How well do first-principles methods describe CaPd2Ge2 (I4/mmm)?

Heat capacity at 300 K: experiment: 123 J/(mol K) (heat capacity, ThCr2Si2-type tetragonal, single crystal, 300 K, relaxation calorimetry) | calculated: PET-OMAD-S (machine-learned potential) 122.9 J/(K mol CaPd2Ge2); DFT-PBEsol 124.5 J/(K mol CaPd2Ge2)
Band gap: experiment: 0 eV (a metal, no gap) | calculated: AM05 0.00 eV; PBEsol+DMFT 0.00 eV; DFT-PBEsol 0.00 eV; r2SCAN-L 0.00 eV; DFT-PBE 0.00 eV; DFT-r2SCAN 0.00 eV; r2SCAN+SOC 0.00 eV; DFT-HSE06 0.00 eV; optB88-vdW 0.00 eV; MS2 0.00 eV; DFT (LDA) 0.00 eV; LDA (VWN) 0.00 eV; r2SCAN+rVV10 0.00 eV; SCAN 0.00 eV
Lattice constant a: experiment: 4.322 Å (ThCr2Si2-type tetragonal, 300 K, powder XRD) | calculated: DFT-r2SCAN 4.289 Å; DFT-PBEsol 4.254 Å; DFT-PBE 4.351 Å